Q: What does r2SCAN give for Sn2S (P63/mmc, #194) (remark: without LO-TO splitting)?
A: The maximum zone-center phonon frequency (no LO-TO splitting) is 145 cm^-1.

Q: What does HSE06 give for YInO3 (P63cm)?
A: The ε_∞ is 3.79, the refractive index is 1.95, the birefringence Δn is 0.030, the normal-incidence reflectance below the band gap is 0.103 and the optical polarizability is 8.06 Å³ per formula unit.

Task: estimate the r²SCAN+rVV10 result for SrGdBi (I4/mmm, #139).
Answer: heat of formation -0.9 eV per atom

Task: estimate the revM06 result for Ba2BiNbO6 (C2/m, #12) ([001] axis strained by +1.6%, remaining dimensions unchanged).
Answer: calculated E_g (direct) 4.966 eV
When Ba2BiNbO6 (double perovskite, R-3) is measured, the smallest direct gap is 3.24 eV (film, UV-vis transmission and reflection).

Q: What does r2SCAN give for the O_N–V_Al center in w-AlN?
A: The lowest total energy found for defects 3.08 Å apart minus that of the nearest pair in the -2 charge state is 1.60 eV, the lowest total energy found for defects 3.64 Å apart minus that of the nearest pair in the -2 charge state is 1.65 eV and the lowest total energy found for defects 4.37 Å apart minus that of the nearest pair in the -2 charge state is 1.64 eV.

Task: estimate the r²SCAN+rVV10 result for Y2N (P-3m1, #164).
Answer: electron count per formula unit in the interstitial region 0.19

Q: What does r2SCAN give for aragonite-type LaBO3?
A: The rms displacement u_rms of O along [100] at T = 298 K is 0.101 Å, the r.m.s. amplitude of vibration of oxygen parallel to the b axis at 298 K is 0.085 Å and the root mean square atomic displacement (O, ∥ c, 298 K) is 0.087 Å.

Q: What does HSE06 give for P-4m2 AlInAs2(001) [zincblende (100)] on F-43m CuBr(100), fit 2 (remark: not checked against measurements)?
A: The VBM of the film relative to the substrate is -0.10 eV and the CBM of the film relative to the substrate is -0.87 eV.